DFT results

According to r2SCAN+U, Ag2Mn(BO3)2 in R-3, No. 148 (600 K) has a lattice thermal conductivity (a) of 2.1 W/(m K), a lattice thermal conductivity (b) of 2.1 W/(m K) and a lattice thermal conductivity (c) of 0.95 W/(m K). At the PET-MAD-S 1.6 (machine-learned potential) level, IrCu8 in I4/mmm, No. 139 (+1.5% axial strain along [110] at fixed cross-section) shows an energy relative to the unstrained cell of 1.611 meV/atom and a uniaxial stress, positive in tension of 2.889 GPa. According to r2SCAN, Mn2TaSi in Fm-3m, No. 225 has a shear modulus of 129 GPa, a Young's modulus of 331 GPa, a Poisson ratio of 0.29, a density of 10.7 g/cm³, a hydrostatic bulk modulus of 258 GPa and a universal anisotropy index of 0.12. At the r2SCAN+rVV10 level, amorphous Ge31Si13In12Se44 (remark: a learned potential made the glass) shows a mean Born charge (Ge) of 1.17 e, a mean Born charge (In) of 2.70 e, a mean Born charge (Se) of -2.09 e and a mean Born charge (Si) of 1.82 e. At the r2SCAN+rVV10 level, MgMnW2O8 in P-1, No. 2 (superlattice period 2 + 2) (remark: not the ground state) shows a volume of 11 Å³/atom. At the DD-RSH-CAM level, an yttrium antisite on the magnesium site in YMgAlSe4 in Imma, No. 74 shows a transition level above valence band (+1/0) of 1.73 eV and a transition level below conduction band (+1/0) of 0.02 eV. According to PBEsol+DMFT, NiNb2Se6 in C2/m, No. 12 has a largest lasting moment of a d shell in the paramagnet of 0.078 μB, a largest instantaneous moment of a d shell of 1.681 μB and a mass enhancement of the quasiparticles of 1.120. According to r2SCAN, Zr2PdN in Cmcm has a states at the Fermi level per eV per atom of its element (Zr 4d) of 1.10, a states at the Fermi level per eV per atom of its element (Pd 4d) of 0.30 and a states at the Fermi level per eV per atom of its element (N 2p) of 0.14. At the r2SCAN with spin–orbit coupling level, electrons in BiInAl2S6 in C2/c shows a Seebeck coefficient at 600 K (doping 1e+18 per cm³) of -626 μV/K, a Seebeck coefficient at 600 K (doping 1e+19 per cm³) of -428 μV/K, a Seebeck coefficient at 600 K (doping 1e+20 per cm³) of -234 μV/K and a Seebeck coefficient at 600 K (doping 1e+21 per cm³) of -61 μV/K. According to BLYP, the CaCuIn2 (010) surface in Cmcm, No. 63 (film thickness 5.3 Å) (remark: doubtful: the average over energy may be far from the value at the Fermi level itself, and can even change the other way) has a density of states within about 0.2 eV of the Fermi level of 0.600 states/eV per atom. According to r2SCAN, Sn3GeSi in R3m, No. 160 (remark: without LO-TO splitting) has a highest zone-center phonon frequency of 362 cm-1. According to r2SCAN+rVV10, Ga5SbTe2 in I-42m, No. 121 has a formation energy of -0.2 eV/atom. According to HSE06, YSc3O6 in R-3, No. 148 has a calculated band gap of 5.9 eV. At the r2SCAN level, LiCu4S4 in P-3m1, No. 164 shows a formation energy of -0.5 eV/atom. According to r2SCAN, KSb4O6I in P6/mmm, No. 191 has a distance to the next valence band of 0.65 eV. At the r2SCAN level, Cd3Al2Si3O12 garnet shows an electrons per atom (filled shells, O 2p) of 5.2 and a band centre from the valence band top (filled shells, O 2p) of -2.77 eV. At the r2SCAN level, CsScGeBr6 in P312, No. 149 (remark: doubtful) shows a mean electron effective mass of 8.11 m_e. At the r2SCAN level, RhSi2 in Cmce, No. 64 shows a states at the Fermi level of 0.19 per eV per atom. According to HSE06, Fe2Pd3Ni3 in Pmmm, No. 47 (-1% (001) biaxial strain) has a net magnetic moment of 1.3 μB/atom. At the HSE06 level, the Na5CoO2S (100) surface in P4/mmm, No. 123 (terminated by Na3CoO2 over Na2S, from the bulk band edges) shows a surface ionization energy of 4.5 eV. According to HSE06, Sr2CdZnO2Se2 in P3m1, No. 156 (at the lattice parameters of Sr2CdZnO2S2) has a bulk modulus of 80 GPa. At the r2SCAN level, Y2ZnIn in P4/mmm, No. 123 shows a lattice constant a of 3.636 Å, a lattice constant c of 7.409 Å, a density of 6.067 g/cm³, a mean distance to the nearest neighbour of 3.132 Å and a shortest distance between two atoms of 3.093 Å. At the r2SCAN level, Y2NbRu5B2 in P4/mbm, No. 127 shows a mean interband ε2 from 800 to 2500 nm of 34. According to r2SCAN+rVV10, CaC2O4N4H6 in P2_1/c, No. 14 has a field gradient Vzz (Ca) of -1.91 ×10²¹ V/m², a field gradient's asymmetry (Ca) of 0.71, a quadrupole coupling size (Ca) of 1.89 MHz and a highest NQR line (Ca) of 0.383 MHz. According to WC, Ga5P3As2 in Imm2, No. 44 (at the lattice parameters of Al5P3As2) has a calculated band gap of 1.2 eV. When unstrained GaAs0.4P0.6 (alloy, F-43m) is measured, the band gap is 2.1 eV (300 K). At the r2SCAN+rVV10 level, CsKTlSb in Amm2, No. 38 shows a hole mass (along c) of 0.51 m_e, a hole mass (along a) of 0.99 m_e and a hole mass (along b) of 2.4 m_e. According to r2SCAN, Fe2Pd5Cu in I4/mmm, No. 139 has a plasma frequency of 3.07 eV, a rms Fermi velocity of 3.83 ×10⁵ m/s, a resistivity times mean free path of 23.8 ×10⁻¹⁶ Ω m², a lowest plasma frequency of 2.38 eV, a highest plasma frequency of 3.36 eV and a resistivity times mean free path along best axis of 19.8 ×10⁻¹⁶ Ω m². At the r2SCAN+U level, Fe(SeO3)F in P21/c shows an electrons per atom (filled shells, Fe 3d) of 5.6, a band centre from the valence band top (filled shells, Fe 3d) of -5.68 eV, an electrons per atom (filled shells, Se 4p) of 2.0, a band centre from the valence band top (filled shells, Se 4p) of -4.62 eV, an electrons per atom (filled shells, O 2p) of 5.0 and a band centre from the valence band top (filled shells, O 2p) of -2.65 eV. According to r2SCAN, Ba3InN in Pm-3m has a largest atomic moment of 0.65 μB, a magnetisation of 0.00 T, a size of the spin polarisation at Fermi level of 0.00 % and a lead of parallel spins over the best other order of -15 meV per magnetic atom. At the r2SCAN level, Er5Au2Sb in I4/mcm, No. 140 shows a states at the Fermi level per eV per atom of its element (Er 5d) of 0.88, a states at the Fermi level per eV per atom of its element (Au 5d) of 0.072, a states at the Fermi level per eV per atom of its element (Sb 5s) of 0.015 and a states at the Fermi level per eV per atom of its element (Sb 5p) of 0.15. According to r2SCAN+D3(BJ)-ATM, C10H8N2S2 in P21/c (at 2 GPa) has a mean electron effective mass of 1.25 m_e. According to r2SCAN+D3(BJ)-ATM, MgZn4O5 in I-4, No. 82 has a volume of 12 Å³/atom.